{"compound": "hexagonal intermetallic Zr3Ti2Ir3", "space_group": "P6_3/mcm", "method": "r²SCAN", "energy above hull [meV/atom]": 1, "cohesive energy [eV/atom]": 6.85, "states at Fermi level [per eV per atom]": 0.82, "unenhanced Sommerfeld coefficient [mJ/(mol K²)]": 15.52, "density [g/cm³]": 11.01, "formation energy with spin-orbit coupling [eV/atom]": -0.875}
{"compound": "CaC2-III", "space_group": "C2/m", "experimental value": "CaC2 (tetragonal, I4/mmm): standard entropy 70 J/(mol K)", "method": "r²SCAN", "vibrational entropy (50 K) [J/(mol K)]": 3.6, "vibrational entropy (100 K) [J/(mol K)]": 16.5, "vibrational entropy (200 K) [J/(mol K)]": 45.6, "vibrational entropy (298 K) [J/(mol K)]": 68.1, "vibrational entropy (600 K) [J/(mol K)]": 112.2, "vibrational entropy (1000 K) [J/(mol K)]": 147.3}
{"compound": "triclinic CaSi2O5", "method": "r²SCAN, quasi-harmonic to first order, at constant pressure, with the electrons' part, if any", "heat capacity at constant pressure at 300 K by r2SCAN [J/(mol K)]": 128.8}
{"compound": "hexagonal intermetallic CrAl5", "space_group": "P6_322", "method": "r²SCAN", "energy above hull [meV/atom]": 46, "cohesive energy [eV/atom]": 3.66, "states at Fermi level [per eV per atom]": 0.33, "unenhanced Sommerfeld coefficient [mJ/(mol K²)]": 4.62, "density [g/cm³]": 3.47}
{"compound": "orthorhombic intermetallic CoNiCu3", "space_group": "Imm2", "system": "under an applied pressure of 10 GPa", "method": "PBEsol+DMFT", "electronic heat capacity coefficient γ [mJ/(mol K²)]": 44.070}
{"compound": "wurtzite InAs", "space_group": "P63mc", "experimental value": "InAs (F-43m): linear thermal expansion coefficient 4.7 10⁻⁶/K (300 K), Grüneisen parameter 0.54 (298 K); InAs (cubic, F-43m): heat capacity 47.78 J/(mol K); InAs (zincblende, F-43m): linear thermal expansion coefficient 4.5 10⁻⁶/K (300 K)", "method": "PET-OMAD-S (machine-learned potential)", "lowest optical phonon at the zone centre (negative if imaginary) [cm⁻¹]": 40.24, "mean linear thermal expansion coefficient at 300 K [10⁻⁶/K]": 6.699, "thermal expansion coefficient across the c axis at 300 K [10⁻⁶/K]": 7.459, "thermal expansion coefficient along the c axis at 300 K [10⁻⁶/K]": 5.178, "mean Grüneisen parameter at 300 K": 0.750, "heat capacity at constant pressure at 300 K [J/(mol K)]": 47.86}
{"compound": "monoclinic GdCuS2 (gadolinium copper sulfide)", "space_group": "P2_1/c", "method": "r²SCAN", "vibrational entropy (50 K) [J/(mol K)]": 15.2, "vibrational entropy (100 K) [J/(mol K)]": 46.0, "vibrational entropy (200 K) [J/(mol K)]": 97.6, "vibrational entropy (298 K) [J/(mol K)]": 133.2, "vibrational entropy (600 K) [J/(mol K)]": 200.4, "vibrational entropy (1000 K) [J/(mol K)]": 250.8}
{"compound": "Mg3Zn2Sn", "space_group": "P4/mmm", "method": "r²SCAN", "energy above hull [meV/atom]": 153, "cohesive energy [eV/atom]": 1.95, "states at Fermi level [per eV per atom]": 0.35, "unenhanced Sommerfeld coefficient [mJ/(mol K²)]": 4.98, "density [g/cm³]": 4.59, "formation energy with spin-orbit coupling [eV/atom]": -0.059}
{"compound": "β-Cr2N", "space_group": "P-31m", "system": "at 4 GPa", "method": "PBEsol+DMFT", "electronic heat capacity coefficient γ [mJ/(mol K²)]": 12.186}
{"compound": "orthorhombic ordered Fe2As0.5P0.5", "space_group": "Imma", "method": "PBEsol+DMFT", "remark": "not the ground state", "electronic heat capacity coefficient γ [mJ/(mol K²)]": 41.22}
{"compound": "Y3CoAl3Sn2", "space_group": "P-62m", "method": "PBEsol+DMFT", "electronic heat capacity coefficient γ [mJ/(mol K²)]": 7.749}
{"compound": "cubic MnTeSe", "space_group": "F-43m", "method": "r²SCAN", "energy above hull [meV/atom]": 83, "cohesive energy [eV/atom]": 3.22, "states at Fermi level [per eV per atom]": 0.15, "unenhanced Sommerfeld coefficient [mJ/(mol K²)]": 1.08, "density [g/cm³]": 5.85, "formation energy with spin-orbit coupling [eV/atom]": -0.545}
{"compound": "Cu11Sb3", "space_group": "Amm2", "method": "r²SCAN", "energy above hull [meV/atom]": 86, "cohesive energy [eV/atom]": 3.52, "states at Fermi level [per eV per atom]": 0.21, "unenhanced Sommerfeld coefficient [mJ/(mol K²)]": 7.0, "density [g/cm³]": 9.03, "formation energy with spin-orbit coupling [eV/atom]": 0.089}
{"compound": "tetragonal intermetallic VMoPt14", "space_group": "P4/mmm", "method": "r²SCAN", "energy above hull [meV/atom]": 20, "cohesive energy [eV/atom]": 5.86, "states at Fermi level [per eV per atom]": 1.00, "unenhanced Sommerfeld coefficient [mJ/(mol K²)]": 37.8, "density [g/cm³]": 19.74, "formation energy with spin-orbit coupling [eV/atom]": -0.227}
{"compound": "trigonal Ta3WTi2C6 (tantalum tungsten titanium carbide)", "space_group": "P-3m1", "method": "PBEsol+DMFT", "electronic heat capacity coefficient γ [mJ/(mol K²)]": 12.61}
{"compound": "orthorhombic CuTmB5O10", "space_group": "Ibam", "method": "r²SCAN", "vibrational entropy (50 K) [J/(mol K)]": 12, "vibrational entropy (100 K) [J/(mol K)]": 53, "vibrational entropy (200 K) [J/(mol K)]": 144, "vibrational entropy (298 K) [J/(mol K)]": 226, "vibrational entropy (600 K) [J/(mol K)]": 432, "vibrational entropy (1000 K) [J/(mol K)]": 620}